Formula; Symmetry; Case; Functional; Remark; Result; experiment
alluaudite-type AgMn₃H₂As₃O₁₂; -; -; r²SCAN+U; -; Curie–Weiss temperature -17 K; -
triclinic Ni₇CoSi₈; P1̄; -; r²SCAN+rVV10; -; magnetic moment per atom 0.00 μB per atom; -
LuScIn; P63/mmc; -; r²SCAN; -; "interband imaginary permittivity ε″ at 3 eV 11; interband imaginary permittivity ε″ at 5 eV 8.3"; -
tetragonal FeCaSi; P4/nmm; -; r²SCAN; -; "modulus of elasticity in shear 43.7 GPa; Young's modulus E 106 GPa; Poisson's ratio 0.22; density ρ 3.57 g/cm^3; bulk modulus (K) 62.2 GPa; universal elastic anisotropy (AU) 0.56"; -
Cs2WCl2F4; C2/m; -; HSE06; -; calculated lowest direct bandgap 2.51 eV; -
tetragonal silver gallium oxide (AgGaO₂); I4̄2d; -; r²SCAN; -; "electron density-of-states effective mass 0.22 m0; electron effective density of states (Nc) at room temperature 2.5e+18 per cm³; effective mass (holes) 3.4 m0; effective hole mass for density of states calculations 14 m0; effective density of states in the valence band at room temperature 1.4e+21 per cm³; valence-band separation Ev1 − Ev2 0.12 eV"; -
orthorhombic PtGeS; Pca2₁; hole carriers; r²SCAN + spin-orbit coupling; The undoped crystal's own electrons and holes change the coefficient by 10 μV/K or more up to 10¹⁸ per cm³ at 900 K, and the second set's often at heavier doping and lower temperature too. Those values hang on the gap, and on giving electrons and holes the same relaxation time. r2SCAN usually makes a gap too narrow. HSE06 gives these bands a gap of 1.39 eV; "Seebeck coefficient (1e+18 cm⁻³ doping, 900 K) 622 uV/K; Seebeck coefficient (1e+19 cm⁻³ doping, 900 K) 533 uV/K; Seebeck coefficient (1e+20 cm⁻³ doping, 900 K) 339 uV/K; Seebeck coefficient (1e+21 cm⁻³ doping, 900 K) 156 uV/K"; -
monoclinic K₃PuO₄(OH)₂·2H₂O; P2₁/c; -; r²SCAN; -; elastic tensor component C46 1.8 GPa; -
rhombohedral SnHfMg₂O₆; R3; -; HSE06; -; "calculated largest Eg near the Fermi energy 5.745 eV; calculated energy gap between occupied and unoccupied states 5.745 eV"; -
A-type Y2O3; P-3m1; -; sX-LDA; -; bulk elastic modulus 175 GPa; Y2O3 (Ia-3): bulk modulus 146 GPa (powder, equation of state)
cubic Rb₆SbO₅Cl; F4̄3m; -; r²SCAN+rVV10 shifted to the HSE06 gap; -; "direct absorption coefficient at 589 nm 0.00 per μm; ideal solar cell efficiency for a 0.5 μm thick absorber with direct absorption only 10.7 %"; -
ferroelectric barium aluminate; -; O 1s photoelectron line, reference: IrO2, in space group 136; r²SCAN; -; "core-level-to-VBM binding energy difference 528.29 eV; core-level shift -1.71 eV; core-level binding energy shift due to initial-state effects -4.28 eV; final-state contribution to the core-level shift 2.57 eV"; -
Cu2FeIrO4; P-3m1; -; r²SCAN+U; -; magnetic moment per atom 0.00 μB per atom; -
rhombohedral Fe₄NiZnO₈; R3m; -; r²SCAN+U; -; "upper limit of the phonon spectrum 684 1/cm; first moment of the normalized phonon density of states 357 1/cm; ΘD from the first moment of the phonon DOS 685 K; largest gap in the vibrational density of states (VDOS) 0 1/cm; vibrational energy at 0 K 66.4 meV atom⁻¹; gravimetric heat capacity at constant volume (298 K) 0.565 J/g·K"; -
hexagonal Zn₂Sc; P6̄2m; -; r²SCAN; -; "volume-normalised absorption cross-section of a small spherical particle in water over 400–700 nm 19 μm²/μm³; volume-normalised absorption cross-section of a small spherical particle in water over 700–1350 nm 5.1 μm²/μm³"; -
Y4HfIn5; P4/mmm; -; r²SCAN; -; "d ln M/d ln V 1.22; bulk modulus (K) 66.5 GPa"; -